| formula | space group | case | method | remark | result | lab value |
|---|---|---|---|---|---|---|
| Hf₆CuSb₂ | P6̄2m | - | r2SCAN | - | incompressibility 130 GPa | - |
| W₂C (ditungsten carbide) | Pbcn | - | r2SCAN | - | V/N 12 Å3/atom | - |
| Lu2SnO | P4/nmm | +4.5% uniaxial strain along [110] | WC | - | density of electronic states g(E) within roughly 0.2 eV on either side of the Fermi level 0.164 states/eV per atom | - |
| Zr2GaN | P63/mmc | - | r2SCAN | - | number of 4d electrons per zirconium atom in filled states 2.8; normalized first moment of the occupied Zr 4d projected density of states about EF -2.87 eV; number of 4s electrons per gallium atom in filled states 1.2; normalized first moment of the occupied Ga 4s projected density of states about EF -6.20 eV; number of 4p electrons per gallium atom in filled states 2.2; normalized first moment of the occupied Ga 4p projected density of states about EF -2.41 eV | - |
| CaAuP | P6₃/mmc | Sb substitutional on P, substitution level 1/8 | r2SCANh | - | calculated energy gap between occupied and unoccupied states 0.000 eV | - |
| Ba2Mg6Au3 | P-62m | - | r2SCAN | metallic, and in good metals electrons carry most of the heat | bulk-to-shear modulus ratio 3.11; speed of longitudinal sound waves 3.15 km s⁻¹; shear sound velocity 1.49 km s⁻¹; average speed of sound 1.68 km s⁻¹; θD 168 K; minimum lattice thermal conductivity 0.38 W m⁻¹ K⁻¹ | - |
| CeBr₃ (cerium bromide) | P6₃/m | - | HSE06 | - | calculated band-gap energy 4.3 eV | CeBr3 (P63/m): optical gap 3.6 eV (film, lowest absorption peak) |
| BaCu₂MnBr₈ | C2/m | - | r2SCAN+U+rVV10 | - | average Bader volume of Ba 28.8 Å³; average Bader volume of Cu 14.5 Å³; average Bader volume of Mn 11.8 Å³; average Bader volume of Br 35.7 Å³ | - |
| GaAlNP | P3m1 | - | r2SCAN-L | - | V/N 15 Å3/atom | - |
| WTi₂VC₄(010) slab | C2/m | t_film = 7.5 Å | r2SCAN | - | calculated band-gap energy 0.0 eV | - |
| Cs₂PoCl₆ | Fm3̄m | - | r2SCAN+rVV10 | - | CBM effective mass 0.66 m_0 | - |
| AgIn₅Se₈ | P4̄2m | Ni substitutional on In, on the 1b lattice site at 0.5, 0.5, 0.5 | r2SCAN+rVV10 with HSE06 band edges | further charges may be stable | number of singly occupied orbitals in the -1 charge state 2 | - |
| Bi2MgO4 | C2/m | Li on Mg's site | HSE06 | further charges may be stable | (+/−) defect level above the top of the valence band 0.43 eV; (+/−) defect level below the bottom of the conduction band 2.80 eV | - |
| V₅Rh₆Ge | Immm | - | r2SCAN | - | average Bader volume of V 9.9 Å³; average Bader volume of Rh 16.9 Å³; average Bader volume of Ge 12.1 Å³ | - |
| Ba₂H₃Br | P3̄m1 | - | r2SCAN | - | Frohlich constant for electrons 1.82; electron polaron binding energy 130 meV; polaronic electron mass 0.79 m_0; hole Fröhlich parameter αh 1.88; stabilisation energy of the hole polaron 128 meV; polaron mass for holes 0.76 m_0 | - |
| junction between LaₓY₁₋ₓInO₃ (x = 0.5) and LaScₓIn₁₋ₓO₃ (x = 0.5), coherently strained to (001)-oriented LaSc₀.₅In₀.₅O₃ | - | - | a dielectric-dependent hybrid + SOC | this method failed a lab check: barrier for electrons | conduction band discontinuity ΔEc (positive if higher in LaSc₀.₅In₀.₅O₃) 1.608 eV | - |
| ordered Hf₀.₂₅Zr₀.₇₅ | Pmm2 | - | PBEsol | - | frequency of the lowest Γ-point optical mode (negative values denote imaginary frequencies) 68.63 cm^-1; electron-phonon coupling constant λ 0.611; electron mean free path at room temperature 3.516 nm | - |
| Sc3SnN2 | P63/mmc | - | optB88-vdW | - | V/N 15 Å3/atom | - |
| Pd8BiP2 | C2/m | - | r2SCAN | - | unscreened Drude plasma frequency ħω_p 3.99 eV; minimum unscreened plasma energy over polarizations 3.32 eV; lowest plasmon energy ħω_pl 16.82 eV; Q_LSP (−ε′/ε″) at 633 nm 0.15; fraction of incident sunlight absorbed by an opaque specimen 41 %; visible transmittance T_vis at a film thickness of 10 nm 29 % | - |
| GdRhSi₃ | I4mm | - | r2SCAN | - | V/N 17 Å3/atom | - |
| SrMg₃ | R3̄m | - | r2SCAN | - | ρλ product along the least favorable axis 18.3 ×10⁻¹⁶ Ω m² | - |
| C₁₇H₂₀O₃ | P1̄ | - | r2SCAN+rVV10 | - | average Bader volume of C 8.7 Å³; average Bader volume of H 6.6 Å³; average Bader volume of O 16.8 Å³ | - |
| Ti₅P₂ | C2/c | - | r2SCAN | - | unscreened Drude plasma frequency ħω_p 2.06 eV; minimum unscreened plasma energy over polarizations 2.00 eV; lowest plasmon energy ħω_pl 19.05 eV; Q_LSP (−ε′/ε″) at 633 nm 0.03; fraction of incident sunlight absorbed by an opaque specimen 42 %; visible transmittance T_vis at a film thickness of 10 nm 22 % | - |
| 1L-WSe₂ supported on Al (100) | - | - | r2SCAN+rVV10 | - | unrelaxed work of separation W_sep 0.376 J/m^2; interfacial separation d_int 3.35 angstrom; WF of the contact 4.37 eV; sheet-induced vacuum level shift -0.0293 eV | - |
| cristobalite-like boron phosphate | - | mobile electrons | r2SCAN + SOC | - | Seebeck coefficient at 900 K and a carrier concentration of 1e+18 cm⁻³ -562 uV/K; Seebeck coefficient at 900 K and a carrier concentration of 1e+19 cm⁻³ -365 uV/K; Seebeck coefficient at 900 K and a carrier concentration of 1e+20 cm⁻³ -179 uV/K | - |
| Pd₂AuGa | P4/mmm | - | r2SCAN | - | Pd 4d contribution to N(EF) in states per eV per Pd atom 0.23; Au 5d contribution to N(EF) in states per eV per Au atom 0.089; Ga 4s contribution to N(EF) in states per eV per Ga atom 0.047; Ga 4p contribution to N(EF) in states per eV per Ga atom 0.34 | - |
| LaAg₂Ga₂ | I4/mmm | - | WC | - | density of electronic states g(E) within roughly 0.2 eV on either side of the Fermi level 0.563 states/eV per atom | - |
| NiRhCu₂ | P4mm | - | r2SCAN | - | unscreened Drude plasma frequency ħω_p 5.68 eV; minimum unscreened plasma energy over polarizations 5.37 eV; Q_LSP (−ε′/ε″) at 633 nm 0.73; fraction of incident sunlight absorbed by an opaque specimen 27 %; visible transmittance T_vis at a film thickness of 10 nm 20 %; spectral width of the indefinite-permittivity range 0.00 eV | - |
| RbCrF₆ | R3̄ | -3.6% (0001) biaxial strain, out-of-plane dimension fixed | PBEsol | - | max. atomic spin moment ms 0.886 μ_B; energy relative to the unstrained structure 4.494 meV atom⁻¹; average in-plane normal stress (+ tensile, − compressive) -1.569 GPa | - |
| Ga2GeO5 | C2/m | - | r2SCAN | - | calculated direct gap Eg^dir 3.48 eV | - |
| Mg₂Co₃O₈(010) slab | P1̄ | outermost layer O, subsurface O and Mg, from the bulk band edges | r2SCAN+U | - | surface electron affinity (EA) 5.6 eV | - |
| Y₂Ti₄Co₃N₃ | C2/c | - | r2SCAN | - | maximum spin moment within an atomic sphere 1.46 μ_B; energy difference E_non-AM − EAM between the most stable non-altermagnetic and altermagnetic orders -23 meV per magnetic atom | - |